DFT results

PtSiS (space group P2₁3, No. 198) by r2SCAN => formation energy -0.80 eV/atom
rhombohedral tungsten disulphide, ε = -2.4% along [11̄00], all other strain components zero by SCAN => theoretical smallest direct gap 2.201 eV; vs expt.: unstrained WS2 (3R, R3m): smallest direct gap 2.06 eV (77 K, A exciton transition energy, exciton binding not added)
Zr₂PdAl₂ (space group P4/mbm, No. 127) by HISS => theoretical band gap 0.00 eV
Na₃Ga₂RhO₆ (space group C2/m, No. 12) by r2SCAN => energy above hull 0.0 meV/atom, cohesive energy 4.44 eV/atom, density 5.43 g/cm³
CsCr₅Se₈ (space group C2/m, No. 12), at 300 kelvin by r2SCAN => lattice thermal conductivity 3.5 W/(m K), isotopically pure lattice thermal conductivity 3.5 W/(m K), lattice thermal conductivity in 100 nm grains 2.5 W/(m K), lattice thermal diffusivity 2.0 mm²/s, isochoric heat capacity 1.74 MJ/(m³ K), heat capacity weighted anharmonic linewidth percent of frequency 1.4
BaAgPdF₆ (space group P1, No. 1) by r2SCAN => nearest neighbours (Pd–F) 1.96 Å, nearest neighbours (Ag–F) 2.44 Å, nearest neighbours (Ba–F) 2.64 Å
Rb₂Np₃HfO₁₂ (space group R3̄m, No. 166) by r2SCAN+U => theoretical least direct gap 2.34 eV, theoretical band gap with spin-orbit coupling 1.82 eV
Ba₂RhGe (space group R3m, No. 160) by PBEsol+DMFT at 600 K with a fixed double counting => magnetic ions' share of the states at the poorer edge of the gap by DMFT, taken as 0 if there is no gap or a wide band sets it 0.00 %
Li₅TaO₅ (space group C2/c, No. 15), CB electrons by r2SCAN + spin-orbit coupling => Seebeck coefficient at 300 K (doping 1e+18 per cm³) -459 μV/K, Seebeck coefficient at 300 K (doping 1e+19 per cm³) -265 μV/K, Seebeck coefficient at 300 K (doping 1e+20 per cm³) -100 μV/K, Seebeck coefficient at 300 K (doping 1e+21 per cm³) -22 μV/K
(001)-oriented MgZr₃N₄ surface (space group I4/mmm, No. 139) by r2SCAN => surface energy 1.46 J/m2
Na₄Sn₃GeP₄ (space group R3m, No. 160) by r2SCAN+rVV10 => exfoliation energy 68.9 meV/Å², exfoliation energy without the dispersion term 55.1 meV/Å²
La₂GeTe (space group R3m, No. 160) by r2SCAN+rVV10 => formation energy -1.42 eV/atom
β-tellurium monoiodide, at 600 kelvin by r2SCAN+rVV10 => lattice thermal conductivity (b) 0.90 W/(m K)
C₄H₈Br₂CuN₂O₄ (space group C2/c, No. 15) by r2SCAN+rVV10 => field gradient Vzz (N) 4.12 ×10²¹ V/m², field gradient's asymmetry (N) 0.22, quadrupole coupling size (N) 2.03 MHz, highest NQR line (N) 1.64 MHz, field gradient Vzz (Cu) -11.7 ×10²¹ V/m², field gradient's asymmetry (Cu) 0.27
Na₂CeSb₂Se₆ (space group C2/m, No. 12) by r2SCAN+rVV10 => gap slope with pressure -4.8 meV/GPa, theoretical gap slope with log volume 0.14 eV, theoretical least direct gap slope with log volume 0.17 eV, hydrostatic bulk modulus 29.3 GPa
BaSrLaBiO₆ (space group Pc, No. 7) by r2SCAN => quadrupole coupling size (Sr) 19.8 MHz, highest NQR line (Sr) 3.07 MHz, field gradient Vzz (La) -13.3 ×10²¹ V/m², field gradient's asymmetry (La) 0.94, quadrupole coupling size (La) 66.1 MHz, highest NQR line (La) 12.8 MHz
SrLaMn₂O₆ (half-doped LSMO) (space group Imm2, No. 44) by r2SCAN+U => volume 11.5 Å³/atom
Y₈Ge₅Te (space group I4̄, No. 82) by r2SCAN => electrons per atom (filled shells, Te 5s) 1.6, band centre from the Fermi level (filled shells, Te 5s) -12.85 eV, electrons per atom (filled shells, Te 5p) 4.4, band centre from the Fermi level (filled shells, Te 5p) -4.62 eV
Ge3C (space group P-3m1) by HSE06 => lowest optical phonon at the zone centre (negative if imaginary) 39.74 cm⁻¹
CdAl₄As₄S (space group R3m, No. 160), free holes by r2SCAN + spin-orbit coupling => highest power factor over relaxation time (300 K) 3.7 ×10¹⁰ W/(m K² s), highest power factor over relaxation time (900 K) 30 ×10¹⁰ W/(m K² s)
scheelite-type silver pertechnetate, free holes by HSE06 + spin-orbit coupling => highest power factor over relaxation time (300 K) 25 ×10¹⁰ W/(m K² s), highest power factor over relaxation time (600 K) 26 ×10¹⁰ W/(m K² s), highest power factor over relaxation time (900 K) 26 ×10¹⁰ W/(m K² s)
Si (silicon), substitutional Pt dopant adjacent to a substitutional S dopant by r2SCAN => binding energy (positive if they attract) (Pt_Si(0) + S_Si(+2) → Pt_Si–S_Si(+2)) 1.23 eV, binding energy (positive if they attract) (Pt_Si(0) + S_Si(+1) → Pt_Si–S_Si(+1)) 1.33 eV, binding energy (positive if they attract) (Pt_Si(-1) + S_Si(+1) → Pt_Si–S_Si(0)) 1.46 eV
BaLa₂WO₇ (space group P2₁/c, No. 14) by r2SCAN => spontaneous polarisation 0.0 μC/cm²
HfZr3O8 (space group P-1) by r2SCAN => bulk modulus 193 GPa
HfZrCuSi₄ (space group Cmcm, No. 63) by r2SCAN => elastic constant (C11) 259 GPa, elastic constant (C12) 83.2 GPa, elastic constant (C13) 92.5 GPa, elastic constant (C22) 192 GPa, elastic constant (C23) 88.4 GPa, elastic constant (C33) 271 GPa
Sb₂As (space group C2/m, No. 12) by r2SCAN+rVV10 => interband ε2 (0.5 eV) 72, interband ε2 (0.75 eV) 63, interband ε2 (1 eV) 61, interband ε2 (1.25 eV) 46, interband ε2 (1.5 eV) 35, interband ε2 (2 eV) 19
NpCl₃ (neptunium trichloride) (space group P6₃/m, No. 176), +1.5% [0001] uniaxial strain by r2SCAN => volume 25.7 Å³/atom; vs expt.: unstrained NpCl3 (P63/m): volume 25.36 Å³/atom (diffraction)
LuAlSi (space group Cmcm) by r2SCAN => elastic constant (C44) 65.0 GPa, elastic constant (C55) 58.3 GPa, elastic constant (C66) 98.3 GPa
AgP₁₅ (space group P1̄, No. 2), vacancy on the P sublattice, atomic position 2i: 0.37, 0.55, 0.63 by r2SCAN+rVV10 with HSE06 band edges (remark: further charges may be stable) => zero phonon line (hole capture at charge -1) 0.94 eV, relaxation energy (hole capture at charge -1) 0.17 eV, mean phonon energy (hole capture at charge -1) 23 meV, lower bound on the Huang Rhys factor (hole capture at charge -1) 7.4, classical barrier to nonradiative capture (hole capture at charge -1) 0.85 eV, emission peak if radiative (hole capture at charge -1) 0.77 eV
C₁₀H₂₆IKN₂O₆ (space group P1̄, No. 2), CB electrons by r2SCAN + spin-orbit coupling => Seebeck coefficient at 300 K (doping 1e+18 per cm³) -678 μV/K, Seebeck coefficient at 300 K (doping 1e+19 per cm³) -480 μV/K, Seebeck coefficient at 300 K (doping 1e+20 per cm³) -288 μV/K, Seebeck coefficient at 300 K (doping 1e+21 per cm³) -122 μV/K
C₁₆H₁₂BrMnN₂O₃S (space group P1̄, No. 2) by r2SCAN+rVV10 => net magnetic moment 0.00 μB/atom
Mg₂₃PtN₁₆ (space group P1, No. 1) by r2SCANh => net magnetic moment 0.00 μB/atom